Computed values

According to r²SCAN+rVV10, C8H6Cl2CuN2 [C2/m] has a distance to the convex hull of 249 meV per atom, an atomisation energy per atom of 4.96 eV atom⁻¹ and a crystal density of 2.16 g cm⁻³. According to r²SCAN+rVV10, InSb4Te7 [P-3m1, no. 164] has a reflectivity (450 nm) of 72 %, a reflectivity (550 nm) of 67 %, a reflectivity (633 nm) of 65 % and a reflectivity (650 nm) of 65 %. According to PBEsol+D3, the Hg3Te4Zn(11-20) surface [R3m, no. 160] (4.5 Å thick film) (remark: doubtful: it includes the strain energy of another functional's geometry) has a γ_surf of 0.40 J/m². According to r²SCAN+rVV10 with HSE06 band edges, a SrPd5 (11-21) [P6/mmm] contact on NdNbO4 (110) [C2/c] (remark: this method failed a lab check: a barrier's change between two metals on one substrate; 4f levels left out) has an n-type Schottky barrier of 2.12 eV and a p-type Schottky barrier of 3.06 eV. At the r2SCAN level, LaPtTl [P-62m, no. 189] shows a ρλ along the worst axis of 25.8 ×10⁻¹⁶ Ω m². At the Boltzmann equation in r²SCAN level, spinel manganous ferrite (remark: without scattering by electrons or spins) shows a ratio of maximum to minimum directional lattice thermal conductivity at 300 K from the Boltzmann transport equation with the r2SCAN functional of 1.00, a lattice thermal conductivity along the least conductive direction at 300 K (BTE, r2SCAN) of 12.35 W/m-K and a lattice thermal conductivity (κ_xx + κ_yy + κ_zz)/3 at 300 K in r2SCAN of 12.35 W/m-K. At the r²SCAN+U level, Bi2HfNiO6 [P21/c, no. 14] shows an electron effective mass of 1.00 m_e. According to PET-OMat-S (machine-learned potential), Pd3Ti [Pmmn, no. 59] has a mean atomic volume of 15.2 Å³/atom. Measurements on Pd3Ti (Pm-3m) find a volume of 13.94 Å³/atom (diffraction). At the r2SCAN level, As2SSeSi4Zr4 [P4/nmm, no. 129] shows a mean atomic volume of 18.0 Å³/atom. At the r²SCAN+U level, MnGe(SO4)3 [R3c] shows a mean net atomic charge of Mn from Bader analysis of 1.67 e, a mean net atomic charge of Ge from Bader analysis of 2.69 e, a mean net atomic charge of S from Bader analysis of 4.11 e and a mean net atomic charge of O from Bader analysis of -1.39 e. According to HSE06, AlTi2 [P63/mmc, no. 194] has a lowest zone-centre optic mode frequency (negative when imaginary) of 138.0 cm^-1. According to r²SCAN+rVV10, Bi2NaS6U [R3, no. 146] has an absolute value of the spin moment μ_S at the U site (SOC included) of 1.08 Bohr magnetons and a total spin moment (SOC included) of 0.93 μB per formula unit. According to r²SCAN+U, K2Co(HPO3)2·2H2O [C2/m, no. 12] has an energy separation to the next valence band of the same spin of 0.07 eV. At the r²SCAN+rVV10 level, C16H10BrNO4 [P-1, no. 2] shows a N-site V_zz of -2.09 ×10²¹ V/m², a (V_xx − V_yy)/V_zz at the N site of 0.16, a modulus of the nitrogen nuclear quadrupole coupling e²Qq/h of 1.03 MHz, a maximum nitrogen nuclear quadrupole resonance (NQR) frequency of 0.816 MHz, a Br-site V_zz of 77.1 ×10²¹ V/m² and a (V_xx − V_yy)/V_zz at the Br site of 0.11. At the r2SCAN level, MoRu4V5 [P4/mmm, no. 123] shows a magnetization M of 0.24 μB/atom. According to PBEsol, AlIn5P3Sb3 [Amm2, no. 38] (uniaxial strain ∥ [010]: +0.8%) has a mean atomic volume of 23.6 Å³/atom.